DFT results

## HfRhIrSn in F-43m
r2SCAN meta-GGA results
reflectance (450 nm): 45 %
reflectance (550 nm): 42 %
reflectance (633 nm): 39 %
reflectance (650 nm): 38 %

## CuAsTe in Pnma
r2SCAN meta-GGA results
remark: may be too low, without LO-TO splitting
highest phonon frequency: 247 cm-1

## LaMgAg in P-6m2
r2SCAN meta-GGA results
resistivity times mean free path along worst axis: 21.2 ×10⁻¹⁶ Ω m²

## SrAgF4 in I41/a
r2SCAN meta-GGA results
Neel temperature: 4.8 K
mean field temperature: 6.1 K
Curie Weiss temperature: -6.1 K
magnon bandwidth: 3.1 meV
fastest magnon speed: 2.0 km/s
slowest magnon speed: 1.2 km/s

## NaTl2TiF6 in I4/mmm
r²SCAN+U results
energy above hull: 0.0 meV/atom
density: 6.38 g/cm³
formation energy with spin-orbit coupling: -2.869 eV/atom

## CrNi2In in Pm-3m
MACE-MPA-0 (machine-learned potential) results
longitudinal speed of sound in a polycrystal: 4.783 km/s
transverse speed of sound in a polycrystal: 2.320 km/s
elastic Debye temperature: 321.1 K

## CrN in I4/mmm
HSE06 hybrid DFT results
largest spin moment on one atom: 2.681 μB
expt.: CrN (orthorhombic antiferromagnetic, Pnma): ordered moment = 2.36 μB (for Cr, neutron diffraction)

## CuAg3 in P63/mmc
optB88-vdW results
energy of formation: 0.08 eV per atom

## Ni4In in I4/m
r²SCAN + SOC results
spin magnetisation: 0.29 T

## Nb4Mo, (110)-oriented film, about 10 Å thick ({310} on the underlying cubic axes), with Ta for the outermost Nb
HSEsol results
density of states within about 0.2 eV of the Fermi level: 0.757 states/eV per atom

## KBa4Sb3O in I4/mcm
r²SCAN+rVV10 results
mean phonon frequency (K): 108 cm-1
mean phonon frequency (Ba): 85 cm-1
mean phonon frequency (Sb): 90 cm-1
mean phonon frequency (O): 274 cm-1

## (010)-oriented ordered In0.5Ga0.5As surface in Pmc21, 21.6 Å film
DFT-LDA results
surface electron affinity: 4.74 eV

## SrSc2Pt3 in P4/mmm
r2SCAN meta-GGA results
field gradient Vzz (Sr): -8.38 ×10²¹ V/m²
field gradient's asymmetry (Sr): 0.00
quadrupole coupling size (Sr): 61.8 MHz
highest NQR line (Sr): 10.3 MHz
field gradient Vzz (Sc): 1.15 ×10²¹ V/m²
field gradient's asymmetry (Sc): 0.00

## LuTaP2 in P63/mmc
r2SCAN meta-GGA results
lowest optical phonon at the zone centre (negative if imaginary): 71.53 cm⁻¹

## ScZrGe4 in Amm2
r2SCAN meta-GGA results
volume: 18.3 Å³ per atom

## PdP2O7 in P21/c, at 300 K
r2SCAN meta-GGA results
frequency below which heat is carried (50%): 57 cm-1
frequency below which heat is carried (90%): 154 cm-1

## Ag2CdSnSe3S in Cm, V_Cd defect, in the growth that favours it most
r²SCAN+rVV10 with HSE06 band edges results
formation energy with Fermi level at valence band top (charge 0): 1.57 eV
formation energy with Fermi level at valence band top (charge -2): 2.25 eV

## Ru2GaB in Cmcm
r2SCAN meta-GGA results
absorption of a small sphere in water (400 to 700 nm): 11 μm²/μm³
absorption of a small sphere in water (700 to 1350 nm): 5.4 μm²/μm³

## Ba2Ag15Sn2 in R-3m
r2SCAN meta-GGA results
resistivity times mean free path along worst axis: 23.5 ×10⁻¹⁶ Ω m²

## trigonal HfS2(0001) on monoclinic Sc2Si2O7(010)
r²SCAN+rVV10 results
work of separation: 0.41 J/m²
shortest distance across: 2.72 Å
interface dipole: -0.11 eV

## V3CrRu4 in Pmmm
r2SCAN meta-GGA results
states at the Fermi level: 0.87 per eV per atom

## V12RhGe3 in Pmmm
r2SCAN meta-GGA results
field gradient Vzz (Rh): -2.08 ×10²¹ V/m²
field gradient's asymmetry (Rh): 0.30

## Ba2TiSnO6 in Pmm2, As_O defect (site 1 of 5), 1 in 24
MS-PBEl results
remark: doubtful: it includes the strain energy of another functional's geometry
substitution energy: 7.60 eV

## Pb2Cd2S3Te in Cm, +0.8% uniaxial strain along [010]
HSE06 hybrid DFT results
volume: 26.3 Å³ per atom